First-principles data

Calculations on P2Se in P21/m (at 600 K) with r2SCAN+rVV10 yield a cubic forces at classical thermal displacements percent of harmonic of 22, a four phonon percent of heat carrying phonons scattering of 15 and a tunnelling percent of conductivity of 2.

With PET-MAD-S 1.6 (machine-learned potential), we obtain for Pt2CuAl in #99 (remark: without LO-TO splitting) a highest zone-center phonon frequency of 296 cm-1.

With r2SCAN with HSE06 band edges, we obtain for a gallium-site vacancy in Ga4SnS7 in #7 (site 2a: 0.5 0.07 0.0) (remark: further charges may be stable) a unpaired electrons (charge +3) of 0.00, a unpaired electrons (charge +1) of 0.00, a unpaired electrons (charge -1) of 0.00, a unpaired electrons (charge -2) of 1 and a unpaired electrons (charge -3) of 0.00.

With r2SCAN+U+rVV10, we obtain for cesium nickel chloride in #194 (at a temperature of 300 K) a lattice thermal conductivity within one 100 nm grain (a) of 0.75 W/(m K), a lattice thermal conductivity within one 100 nm grain (b) of 0.75 W/(m K) and a lattice thermal conductivity within one 100 nm grain (c) of 3.5 W/(m K).

With r2SCAN+rVV10, we obtain for C3H5NS2 in #2 an electron density of states mass of 4.2 m_e, an effective density of conduction states at 300 K of 2.2e+20 per cm³, a distance to the next conduction band of 0.23 eV, a hole mass of 1.4 m_e, a hole density of states mass of 1.5 m_e and an effective density of valence states at 300 K of 4.7e+19 per cm³.

With HSE06, we obtain for Zn2Co3IrS8 in #215 a bulk modulus in HSE06 of 117 GPa, a shear modulus in HSE06 of 62 GPa and a Young's modulus in HSE06 of 158 GPa.

With r2SCAN, we obtain for Cs3Rh2O6 in #148 a magnetisation of 0.16 T and a spin polarisation at Fermi level of -98 %.

With r2SCAN shifted to the HSE06 gap, we obtain for Y3NiAlS7 in #173 an onset of direct absorption at 1 per μm of 3.02 eV, a calculated onset above band gap of 0.10 eV, an onset of direct absorption at 10 per μm of 3.11 eV, a direct absorption at 589 nm of 0.00 per μm and an efficiency of an ideal solar cell 0.5 μm thick by direct absorption of 4.1 %.

Calculations on yttrium nickel borocarbide in #139 with HSEsol yield a Debye temperature of 539 K. When it is measured, the Debye temperature is 490 K (calorimetric, specific heat).

Calculations on Ga2VBr2Cl6 in P-3 with r2SCAN+U+rVV10 yield an exfoliation energy of 5.1 meV/Å², an exfoliation energy of 15 meV/atom, a layer ionisation energy of 6.86 eV, a layer electron affinity of 3.69 eV and a layer thickness between outermost nuclei of 9.06 Å.

Calculations on MgGa2Te2Se2 in #5 with r2SCAN+rVV10 yield an elastic constant (C46) of -0.1 GPa.

With MS1, we obtain for TiHfIr2 in P4/mmm a formation energy of -0.93 eV/atom.

Calculations on magnesium incorporated on the indium sublattice in ScInO3 in #148 with HSE06 (remark: further charges may be stable) yield a transition level above valence band (0/-1) of 0.75 eV and a transition level below conduction band (0/-1) of 4.13 eV.

Calculations on Mg4RhBi in #15 with r2SCAN yield a formation energy of -0.29 eV/atom.

Calculations on Np4PuS5 in #87 with HSE06 yield a calculated band gap of 0.00 eV.

Calculations on RaPdTeO6 in P312 with r2SCAN yield an energy above hull of 0.0 meV/atom, a cohesive energy of 4.24 eV/atom, a density of 6.46 g/cm³ and a formation energy with spin-orbit coupling of -1.472 eV/atom.

Calculations on Rh2CrGa in I4/mmm with r2SCAN yield a permittivity at 633 nm (ε1) of 0.43 and a permittivity at 633 nm (ε2) of 36.

With a hydrogen-like model (on r2SCAN's band mass), we obtain for an interstitial hydrogen atom in In4Sn3O12 in #2 (remark: a hydrogen-like estimate) a defect's donor level, below the conduction-band bottom of 0.01 eV and a defect's deepest level, from the nearer band edge of 0.01 eV.

With r2SCAN, we obtain for La2Fe2Sn2C in #12 a plasma frequency of 0.84 eV, a rms Fermi velocity of 2.06 ×10⁵ m/s, a resistivity times mean free path of 173 ×10⁻¹⁶ Ω m², a lowest plasma frequency of 0.68 eV, a highest plasma frequency of 0.98 eV and a resistivity times mean free path along best axis of 138 ×10⁻¹⁶ Ω m².

Calculations on HfRh6Zn5 in #65 with r2SCAN yield a shear modulus of 81.6 GPa, a Young's modulus of 215 GPa, a Poisson ratio of 0.32, a density of 11.2 g/cm³, a hydrostatic bulk modulus of 196 GPa and a universal anisotropy index of 0.42.

Calculations on the (1 0 0) face of In4GaP4As in #119 (d_slab = 4.1 Å) with HSE06 yield a surface electron affinity of 3.58 eV.

With a dielectric-dependent hybrid with spin–orbit coupling, we obtain for the BaZr0.5Sn0.5O3–BaSnO3 heterointerface on a (001) LaInO3 substrate a hole barrier from the first layer into the second of -0.024 eV, a calculated first layer's gap of 6.595 eV and a calculated second layer's gap of 3.041 eV.

Calculations on the (1 0 0) face of Y4Co2InGe4 in #12 (top layer half a layer of In, then Ge) with r2SCAN yield a work function of 3.95 eV.

With r2SCAN with HSE06 band edges, we obtain for interstitial Y in xenotime YPO4 in I41/amd (in the growth that favours it most) a formation energy with Fermi level in mid gap of 6.32 eV.